Q: What does r²SCAN+rVV10, from the optical spectrum give for Tl2TiS2 (P-3m1)?
A: The plasma frequency ω_p of the free electrons is 5.07 eV.

Q: What does r²SCAN, from the optical spectrum give for Sc2Pt (Pnma)?
A: The plasma frequency ω_p of the free electrons is 2.18 eV.

Task: estimate the PBE, from the optical spectrum result for Sc3ZnC4 (Immm) (wavelength: 633, thickness: 10).
Answer: plasma frequency ω_p of the free electrons 2.84 eV

Q: What does r²SCAN, from the optical spectrum give for Ni2AlGe (Fm-3m)?
A: The plasma frequency ω_p of the free electrons is 6.44 eV.

Q: What does r²SCAN, from the optical spectrum give for YAl4B (P6/mmm)?
A: The plasma frequency ω_p of the free electrons is 4.53 eV.

Q: What does r²SCAN, from the optical spectrum give for L12 scandium trialuminide?
A: The plasma frequency ω_p of the free electrons is 5.91 eV.

Q: What does r²SCAN, from the optical spectrum give for CsCl-type rhodium monosilicide?
A: The plasma frequency ω_p of the free electrons is 7.01 eV.
Measurements on RhSi (P213) find a plasma energy of 1.39 eV (give or take 0.08, from 10 to 295 K, by optical reflectivity, on a single crystal).

Q: What does r²SCAN, from the optical spectrum give for MgCuGe (P4/nmm)?
A: The plasma frequency ω_p of the free electrons is 5.99 eV.